DFT results

We ran PBEsol+D3 on C2 Cu1 Rb1 (No. 131) and found that its volume is 24 Å³ per atom. Measurements on it find a volume of 25.13 Å³/atom (diffraction).
We ran DFT (r2SCAN) on Cu4 P10 Sn1 (No. 160) and found that its field gradient Vzz (Sn) is -11.2 ×10²¹ V/m² and its field gradient's asymmetry (Sn) is 0.00.
We ran DFT (r2SCAN) on the (100) facet of Au2 Rh1 Sc1 (No. 123) (half a layer of RhAu termination above ScAu) and found that its outer atoms move out from slab middle (Rh) is -0.32 Å and its outer atoms move out from slab middle (Au) is -0.09 Å.
When CuMgAs2O7 (P21/c) (at 300 K) is calculated with DFT (r2SCAN), the frequency below which heat is carried in 100 nm grains (50%) is 63 cm-1 and the frequency below which heat is carried in 100 nm grains (90%) is 232 cm-1.